DFT results

At the SevenNet-l3i5 (machine-learned potential) level, diruthenium trisilicide (I4/mmm) shows a formation energy from the elements of -0.48 eV per atom. At the r2SCAN meta-GGA level, MnFe4N5 (I-4m2) shows a volume per atom of 10.9 Å3/atom. At the HISS level, MgZn3S4 (P-43m) shows a computed energy gap of 4.13 eV. In the lab, Zn0.75Mg0.25S (alloy, P63mc) shows a band gap of 3.95 eV (film, 300 K, optical transmission). According to r²SCAN+rVV10 shifted to the HSE06 gap, WO2F2 (Pmc21) has a zero-frequency electronic refractive index of 1.70, a high-frequency dielectric constant ε∞ of 2.88, a n at 589 nm of 1.73, a static electronic birefringence of 0.176, a birefringence value (Δn) at λ = 589 nm of 0.199 and a νd of 27.